Computed values

[r²SCAN] Cu2MgGeSe4 (I-42m), at 300 K: 50% thermal conductivity accumulation frequency = 29 1/cm, 90% thermal conductivity accumulation frequency = 76 1/cm
[the study of a defect (r²SCAN, along one configuration coordinate)] Bi₂MoO₆ (Aea2), Cr_Bi: full width at half maximum of the defect emission at room temperature = 0.68 eV, HR factor of the defect = 16.9
[BEEF-vdW] C₁₂H₁₄MnN₄O₁₄ (P1̄): maximum spin magnetic moment on a single atom = 4.307 μB
[r²SCAN+rVV10] cesium silver bismuth iodide (Cs₂AgBiI₆) (Fm3̄m): convex hull distance ΔE_hull = 14 meV per atom, cohesive energy = 2.60 eV per atom, mass density = 5.15 g/cm³, formation energy per atom including spin-orbit coupling = -0.959 eV per atom
[ensemble Monte Carlo (on r²SCAN's valleys corrected by HSE06, with an input set by hand)] chalcopyrite MgP₂Sn, bands: hse06, direction: fastest, kelvin: 300, field: 100, length: 50, height: 0.55, mass: 0.115 (remark: with an input chosen by hand): electron ⟨v⟩ over the first 50 nm travelled at F = 100 kV/cm = 3.59 10⁷ cm/s, electron drift mobility in the field direction from Monte Carlo simulation = 2200 cm² V⁻¹ s⁻¹
[HSE06] AlGaRu (Fdd2): theoretical VBM–CBM gap = 0.61 eV
[optB88-vdW] TlV₂ (I4/mmm): theoretical VBM–CBM gap = 0.00 eV
[the study of a defect (r²SCAN, along one configuration coordinate)] Hf(CN2)2 (Pbcn), Cr on Hf's site: full width at half maximum of the defect emission at room temperature = 0.59 eV, HR factor of the defect = 4.4
[SevenNet-l3i5+D3(BJ) (machine-learned potential)] zirconium germanate (ZrGeO₄) (I4₁/a): atomic volume = 10.7 Å^3/atom [measured: volume 10.41 Å³/atom (diffraction)]
[LDA] barium aluminum niobate (Ba₂AlNbO₆) (Fm3̄m): hole effective mass mh* harmonically averaged over directions = 1.149 m₀, GH = 112.8 GPa, Hill-averaged Young's modulus = 281.9 GPa, second-order elastic constant C11 = 298.8 GPa, second-order elastic constant C12 = 131.5 GPa, second-order elastic constant C44 = 137.8 GPa
[HSE06+BSE] CaSc2ZrO6 (R3), +1.2% shear strain between [11-20] and [0001]: exciton binding energy (lowest direct state) = 0.902 eV, photon energy of the first optically allowed exciton resonance = 5.309 eV, refractive index at 589 nm including excitonic effects = 2.131
[r²SCAN+U+rVV10] CsKMnCl4 (P21/m): cesium electric field gradient (Vzz) = -3.47 ×10²¹ V/m², electric field gradient asymmetry η at the cesium nucleus = 0.98, magnitude of the Cs quadrupole coupling constant = 0.288 MHz, highest Cs NQR frequency = 0.055 MHz, potassium electric field gradient (Vzz) = -1.38 ×10²¹ V/m², electric field gradient asymmetry η at the potassium nucleus = 0.72
[r²SCAN+rVV10] 1T-tantalum carbosulfide: elastic modulus c11 = 297 GPa, elastic modulus c12 = 64.5 GPa, elastic modulus c13 = 17.8 GPa, elastic modulus c33 = 72.8 GPa, elastic modulus c44 = 19.2 GPa, elastic modulus c14 = -0.6 GPa
[r²SCAN] YZr2Al6 (P6/mmm): nearest-neighbour Al–Al distance = 2.52 Å, minimum Zr–Al interatomic distance = 3.04 Å, minimum Y–Al interatomic distance = 3.07 Å
[r²SCANh, of the electrons alone, at long wavelengths] delafossite silver indium oxide: birefringence = 0.072, RI = 2.176
[r²SCAN] ZrH on ZnO(10-10): interfacial energy γ = -4.34 J m-2
[GGA-PBEsol] AlBaGaSe₄ (Ama2), +1.5% axial strain in the [001] direction: frequency of the lowest Γ-point optical mode (negative values denote imaginary frequencies) = 33.77 1/cm, mean electronic dielectric constant ε∞ = 5.871, directionally averaged long-wavelength refractive index = 2.423
[r²SCAN+rVV10] Cu2CdGeTe3Se (Cm): ΔEf = -0.24 eV per atom
[GGA-PBEsol] CaIrPSi₂ (I4mm): ΔEf = -0.79 eV per atom
[r²SCAN] barium antimonate (BaSb₂O₆) (P3̄1m): bulk-to-shear modulus ratio = 2.21, longitudinal sound velocity vL = 5.28 km s⁻¹, shear wave velocity = 2.80 km s⁻¹, average sound velocity = 3.13 km s⁻¹, θD = 371 K, amorphous limit of the lattice thermal conductivity = 0.96 W/m·K
[r²SCAN] Ga₂NiTa₆ (P6̄2m): DOS at EF = 0.50 per eV per atom
[r²SCAN+rVV10] AgH₄MoNS₄ (I4̄) (remark: has imaginary modes; without LO-TO splitting): highest optical phonon frequency at Γ = 3362 1/cm
[r²SCAN+rVV10] RbAg2TeBr8 (P-1): energy separation to the next valence band of the same spin = 0.01 eV
[r²SCAN] CuO₁₂Sr₄W₂Zn (P4/m): energy separation to the next valence band of the same spin = 0.66 eV